* lead mercury telluride (PbHgTe$_2$) in P3m1, sheet, 2-layer: PET-MAD-S 1.6+D3(BJ) (machine-learned potential) cleaving energy 0.24 J/m^2
* rhombohedral BaO$_3$Ti, +3% [0001] uniaxial strain: PBEsol (remark: doubtful) harmonic average of the effective mass of holes over crystal directions 1.249 mₑ
* NiPd intermetallic in R-3m: r²SCAN density 10.44 g cm⁻³, energy above the lowest-energy combination of other phases 49 meV per atom, E$_{coh}$ 4.34 eV per atom, total density of states (TDOS) at E$_F$ 0.49 per eV per atom
* tetragonal BiOCl in P4/nmm: HSE06 calculated energy band gap 3.58 eV [experiment: band gap = 3.3 eV (matlockite, indirect, approximate)]
* Y3CdN in Pm-3m: r2SCAN+rVV10 heat of formation -1.03 eV per atom
* CHf$_2$N$_2$Zr in P-3m1: PET-OMat-S (machine-learned potential) lowest optical-branch frequency at the BZ center (negative for an imaginary mode) 109.9 cm^-1
* NbW$_3$ intermetallic in Pm-3m: PBEsol atomic volume 16.5 Å³/atom
* molybdenum oxide (MoO$_3$) in Pm-3m: r²SCAN atomic volume 13.6 Å³/atom [experiment: MoO3 (Pnma): volume = 12.69 Å³/atom (diffraction)]